Simulation summary

formula	space group	case	theory	remark	result	observed
HfGa$_{2}$	I4$_{1}$/amd	-	r²SCAN	-	total magnetic moment per atom 0.00 Bohr magnetons per atom	-
HfSnSi$_{2}$O$_{8}$	Cmm2	neutral O monovacancy (V$_{\mathrm{O}}$) (site 3 of 4), 24-atom simulation cell, with respect to the elemental phases	MACE-MPA-0 (machine-learned potential)	-	formation energy E$_{f}$ 4.87 eV	-
KAs$_{4}$O$_{6}$Br	P6/mmm	-	rev-vdW-DF2	-	formation enthalpy -1.39 eV per atom	-
LiZnN	F-43m	pressure: 5 GPa	HSE03	-	calculated band gap 1.94 eV	LiZnN (F-43m) at ambient pressure: band gap = 1.98 eV (photoacoustic spectroscopy)
LaPdIn$_{2}$	Cmcm	element: La	PET-MAD, harmonic (on a structure that the potential relaxed and DFT didn't)	-	minimum optical mode frequency at Γ from a machine-learning force field (MLFF, imaginary modes negative) 62 cm^-1; MLIP highest zone-center phonon frequency without the non-analytical correction 147 cm^-1; lowest cell-doubling zone-boundary phonon frequency (MLIP, imaginary modes shown as negative) 38 cm^-1; wavenumber of the largest imaginary mode from a machine-learned force field (written as negative, 0 if absent) 0 cm^-1; highest phonon frequency from a machine-learned interatomic potential 161 cm^-1; average phonon frequency from a machine-learning interatomic potential 97 cm^-1	-
Ti3Ta4Ru7	R-3m	-	GGA-PBE	-	crystal density 12.12 g/cm³; ΔE vs. competing phases 7 meV/atom; cohesive energy of the solid 7.33 eV per atom; Fermi-level density of states 1.06 per eV per atom	-
Na$_{3}$LuF$_{6}$	P-1	-	r²SCAN	-	crystal density 4.43 g/cm³; cohesive energy of the solid 4.80 eV per atom	-
fluorite-type PtGa$_{2}$	Fm-3m	+1% biaxial strain parallel to (110)	GGA-PBEsol	doubtful	strain energy 1.419 meV/atom	-
MgZnSSe	P3m1	-	PBE0@PBE	-	calculated band gap 3.48 eV	-
PdH	R3m	-	r²SCAN	-	r2SCAN resistivity of a square wire of width 8 nm at 300 K 39.1 μΩ cm	-
cubic perovskite MgCoH$_{3}$	-	-	r²SCAN	-	calculated smallest valence-to-conduction band separation at the same k-point 1.88 eV	-
ScAu$_{2}$	I4/mmm	-	GGA-PBEsol	-	mean density of states in a window of roughly ±0.2 eV centred on E$_{F}$ 0.353 states/eV per atom; average Fermi velocity 5.745 10⁵ m/s; direction-averaged Drude plasma frequency 4.574 eV; ab-plane unscreened plasma frequency 4.784 eV; unscreened plasma frequency along c 4.121 eV; bulk resistivity × MFP, directional mean 15.90 10⁻¹⁶ Ω m²	-
NaBa2Au3	P-3m1	-	r²SCAN	-	hyperbolic bandwidth 0.00 eV; chroma 22; CIE L* 48; CIELAB red–green component 13; colour coordinate b* -18; smallest principal plasma frequency ħω_p 3.52 eV	-
Heusler LiIrGa$_{2}$	-	+3% biaxial strain parallel to (001)	SevenNet-0 (machine-learned potential)	-	strain energy -1.215 meV/atom; average in-plane stress (σ$_{xx}$ + σ$_{yy}$)/2 (tensile > 0) -0.190 GPa	-
CaCdO2	P4/mmm	-	LDA	doubtful: it includes the strain energy of another functional's geometry	mixing energy relative to CdO and CaO in the Fm-3m structure -18.89 meV/atom	-
InAl$_{2}$P$_{2}$Sb	I-4m2	-	HSE	-	calculated band gap 1.58 eV	-
NaMgF$_{3}$	Pnma	-	r2SCAN0	-	total magnetic moment per atom 0.00 Bohr magnetons per atom	-
Pb$_{2}$ZrTiO$_{6}$	P4mm	-2% biaxial strain parallel to (001)	AM05	-	harmonic average of the effective mass of holes over crystal directions 0.501 m0	-
Si$_{12}$O$_{23}$	P1	-	an optimally tuned hybrid (PBE-based)	-	tuned amount of Fock exchange in the short range 45.5 %; quadratic spread of the Wannier function used to tune the functional 6.34 Å²	-
KNi$_{2}$Sb$_{2}$	I4/mmm	-	r2SCAN+rVV10	-	crystal density 5.94 g/cm³; ΔE vs. competing phases 109 meV/atom; cohesive energy of the solid 3.49 eV per atom; Fermi-level density of states 0.64 per eV per atom	-
LiScSe$_{2}$	P3m1	-	r2SCAN+rVV10	-	static relative permittivity 13.7	-
Li$_{2}$PtO$_{3}$	C2/m	-	r²SCAN	-	calculated band gap 2.41 eV	band gap = 2.3 eV (UV-visible reflectance)
YAlGeO$_{5}$	Pbam	-	r2SCAN, averaged at 300 K	-	⟨m$_{h}$*⟩ 6.12 m0	-
BaAlGeH	P3m1	-	r²SCAN	-	calculated smallest valence-to-conduction band gap at the same k-point 1.447 eV	-